First-principles data

Compound & Symmetry & Case & Functional & Remark & Result & experimental value \\
\hline
cubic Zn4Be3Si3O12S & P-43n & 300 K & r2SCAN & - & median phonon mean free path for heat conduction 270 nm; κ-weighted median phonon speed 3.6 km s⁻¹; median heat-carrier lifetime 55 ps & - \\
orthorhombic LaY2Au2Zn2Si4 & Immm & - & r2SCAN & - & K0 101 GPa & - \\
C6H4CuN6O4 & C2/m & - & r²SCAN+rVV10 & has imaginary modes; without LO-TO splitting & highest optical phonon frequency at Γ 3276 cm⁻¹ & - \\
orthorhombic calcium zinc phosphide Ca2ZnP2 & Cmc2_1 & - & r2SCAN & - & C44 34.7 GPa; C55 47.7 GPa; C66 45.4 GPa & - \\
orthorhombic barium copper arsenide Ba2Cu3As4 & Ibam & - & r2SCAN & - & shear modulus μ 33.8 GPa; Young's modulus (Y) 85.6 GPa; Poisson's coefficient ν 0.27; crystal density 6.36 g cm⁻³; K 61.2 GPa & - \\
hexagonal barium hafnium nitride BaHf3N4 & P6_3/mmc & substitutional Cl on the N site (ClN) (3-fold site), 1-in-24 replacement & HSEsol & - & average DOS within approximately ±0.4 eV of the Fermi level 0.232 states/eV per atom & - \\
hexagonal intermetallic Pt2Zn4GaAl & P-6m2 & - & r2SCAN & - & ε2^inter(0.5 eV) 25; ε2^inter(0.75 eV) 16; ε2^inter(1 eV) 14; ε2^inter(1.25 eV) 7.3; ε2^inter(1.5 eV) 7.0; ε2^inter(2 eV) 16 & - \\
orthorhombic intermetallic SrNiAl2 & Cmcm & - & r2SCAN & - & C44 32.3 GPa; C55 66.3 GPa; C66 30.9 GPa & - \\
BaSrLaBiO6 & P-1 & - & r²SCAN+rVV10 & - & largest principal value of the r2SCAN BTE lattice thermal conductivity tensor at 300 K 1.69 W m⁻¹ K⁻¹ & - \\
Sr2Bi2O7 & Imma & self-trapped electron & r2SCAN & no self-trapped carrier was found & energy gain of the trapped state over the delocalized state 0.00 eV & - \\
rhombohedral Al5AsSb4 & R3m & -1.6% (0001) biaxial strain & SCAN & - & calculated electronic band gap 0.8 eV & - \\
o-Zr3N4 & - & neutral Zr vacancy defect (VZr), Wyckoff position 4c at (0.23, 0.25, 0.85), Zr-rich limit & r2SCAN & - & total magnetic moment change ΔM 0.0 μ_B & - \\
triclinic La2B4O9 & P-1 & 300 K & r2SCAN & - & lattice thermal conductivity κL 5.6 W m⁻¹ K⁻¹; kL (no isotope scattering) 5.6 W m⁻¹ K⁻¹; lattice thermal conductivity at a grain size of 100 nm 3.5 W m⁻¹ K⁻¹; lattice thermal diffusivity αL 2.4 mm²/s; volumetric heat capacity at constant volume 2.35 MJ/(m³ K); heat-capacity-weighted mean anharmonic linewidth relative to frequency (%) 1.3 & - \\
B1 PbTe & - & - & r²SCAN+rVV10 & - & mean energy of the filled tellurium 5p states measured from the valence band edge -2.04 eV & - \\
tetragonal BeSiN2 & P-4m2 & temperature: 300, mass of: Si, mass: 72.6 & Boltzmann equation in r²SCAN, with Si's mass set to 72.6 & - & κl,avg (300 K, BTE, r2SCAN, mass of one element modified) 186.46 W m⁻¹ K⁻¹; maximum directional κL at 300 K from the r2SCAN phonon Boltzmann transport equation with one element's mass modified 228.14 W m⁻¹ K⁻¹; κ_lat along the lowest-conductivity axis (T = 300 K, BTE, r²SCAN, mass of one atomic species changed) 103.11 W m⁻¹ K⁻¹; r2SCAN-BTE phonon thermal conductivity anisotropy factor (highest/lowest direction) at 300 K after changing the atomic mass of one element 2.21; orientationally averaged lattice thermal conductivity κl at 300 K with monoisotopic elements and mass substitution on one species (Peierls–Boltzmann equation, r2SCAN) 222.15 W m⁻¹ K⁻¹; r²SCAN BTE mode-averaged phonon linewidth normalized by frequency at 300 K with mass substitution on one element 0.18 % & - \\
monoclinic mercury manganese bromide HgMnBr3 & C2/m & - & r²SCAN+U+rVV10 & - & energy above the ground-state hull 25 meV atom⁻¹; crystal density 5.92 g cm⁻³; E_form (SOC) -0.921 eV/atom & - \\
SrAg2SnS4 & I222 & - & r2SCAN & - & C44 14.4 GPa; C55 16.4 GPa; C66 15.2 GPa & - \\
rhombohedral Hg2Zn3S4Se & R3m & - & r2SCAN & - & crystal density 5.901 g cm⁻³; average nearest-neighbor distance ⟨dNN⟩ 2.394 Å; length of lattice vector a 3.977 Å; cell parameter along the c axis 49.57 Å; average nearest-neighbor distance at the 4-coordinate Hg site 2.544 Å & - \\
monoclinic potassium praseodymium terbium selenide K3PrTb2Se6 & C2/m & - & r²SCAN+rVV10 shifted to the HSE06 gap & - & n(589 nm, E ⊥ ab) 2.32; refractive index for 589 nm light polarised parallel to the b-axis 2.50; refractive index at 589 nm for light polarized along a 2.50 & - \\
monoclinic intermetallic MgPd3Sn2 & C2/m & - & r2SCAN & - & ΔHf -0.5 eV/atom & - \\
monoclinic lanthanum gallium germanide La2GaGe & P2_1/m & - & r2SCAN & - & partial DOS of La 5d states at EF per eV and La atom 0.50; partial DOS of La 4f states at EF per eV and La atom 0.046; partial DOS of Ga 4s states at EF per eV and Ga atom 0.006; partial DOS of Ga 4p states at EF per eV and Ga atom 0.11; partial DOS of Ge 4s states at EF per eV and Ge atom 0.005; partial DOS of Ge 4p states at EF per eV and Ge atom 0.092 & - \\
Tb2RuGe2 & C2/m & - & r2SCAN & - & K0 103 GPa & - \\
hexagonal intermetallic LiAcBi & P-6m2 & - & r²SCAN+rVV10 & - & K0 47 GPa & - \\
tetragonal Cd2AsBr & I-42d & - & HSE06 & - & calculated electronic band gap 1.4 eV & - \\
tetragonal yttrium iron silicide YFe2Si2 & I4/mmm & - & r2SCAN & - & highest phonon frequency ω_max 442 cm⁻¹; average phonon frequency ⟨ω⟩ 240 cm⁻¹; Debye temperature from the first moment of the phonon density of states 460 K; largest phonon DOS gap 53 cm⁻¹; zero-point vibrational energy (ZPVE) 44.6 meV atom⁻¹; cv at 298 K 0.429 J/g·K & - \\
BaLaAuSeS2 & Cmcm & holes & HSE06+SOC & - & maximum power factor divided by relaxation time at 300 K 9.1 ×10¹⁰ W/(m K² s); maximum power factor divided by relaxation time at 600 K 20 ×10¹⁰ W/(m K² s); maximum power factor divided by relaxation time at 900 K 28 ×10¹⁰ W/(m K² s) & - \\
Sr3B2S6 & C2/c & - & r²SCAN+rVV10 & - & average volume per atom 23 Å^3/atom & volume 23.05 Å³/atom (diffraction) \\
trigonal scandium gallium oxide Sc9Ga3O2(10-11) & P-3m1 & - & r2SCAN & - & r2SCAN E_ads(H2, molecular) -0.40 eV & - \\
monoclinic strontium cobalt selenide Sr2CoSe4 & P2_1/c & - & r2SCAN & - & average volume per atom 26 Å^3/atom & - \\
MgZnSe2 & Pna21 & Ni on Mg's site & r²SCAN+rVV10 with HSE06 band edges & further charges may be stable & 0–0 transition energy for hole capture starting from charge state -1 2.24 eV; relaxation energy for hole capture in charge state -1 0.21 eV; mean phonon energy ħω for hole capture at q = -1 27 meV; lower bound on the Huang–Rhys factor S for hole capture in charge state -1 7.9; classical activation barrier to radiationless hole capture at a centre of charge -1 4.82 eV; PL peak position for radiative hole capture by the -1 charge state 2.03 eV & - \\
triclinic yttrium zirconium oxide Y4Zr3O12 & P-1 & Zr-on-Y antisite defect (ZrY), Wyckoff position 2i (0.39, 0.7, 0.87), at the chemical potential limit that most favours the defect & r²SCAN with HSE06 band edges & further charges may be stable & midgap formation energy -1.32 eV & - \\
hexagonal intermetallic Ba3Ca13 & P-6m2 & - & r2SCAN & - & average volume per atom 48 Å^3/atom & - \\